dolomite (CaMgC<sub>2</sub>O<sub>6</sub>); DFT (PBEsol); softest optical mode frequency at q = 0 (negative if unstable): 150.8 1/cm; mean coefficient of linear thermal expansion at room temperature: 8.979 ×10⁻⁶ K⁻¹; Grüneisen constant γ at room temperature: 1.011; molar heat capacity at constant pressure and 300 K: 157.5 J/(mol K); entropy at 298.15 K: 157.3 J/(mol K); vs experiment: linear thermal expansion coefficient = 10.3 10⁻⁶/K (dolomite, 293 to 473 K), Grüneisen parameter = 1.087 (single crystal, 298 K, thermodynamic, with Hill average bulk modulus), heat capacity = 157.53 J/(mol K) (dolomite, single crystal, 298 K), standard entropy = 155.2 J/(mol K) (298.15 K, evaluated compilation)
CsCuMgTe<sub>2</sub> (No. 119), element: Cu; r2SCAN+rVV10, harmonic; ω<sub>upper</sub>/ω<sub>lower</sub> of the lowest phonon gap (r2SCAN, 1 if none): 1.13; E<sub>ZPE</sub> (r2SCAN): 20.9 meV atom⁻¹; vibrational contribution to the entropy at 298 K using the r²SCAN functional: 230.5 J/(mol K); r2SCAN Cu-projected mean phonon frequency ⟨ω⟩: 77 1/cm; mean force constant ⟨F⟩ of copper calculated with r²SCAN including van der Waals interactions: 24 N/m; single-axis r.m.s. atomic displacement √⟨u²⟩ of Cu at T = 0 K (r2SCAN meta-GGA): 0.0622 Å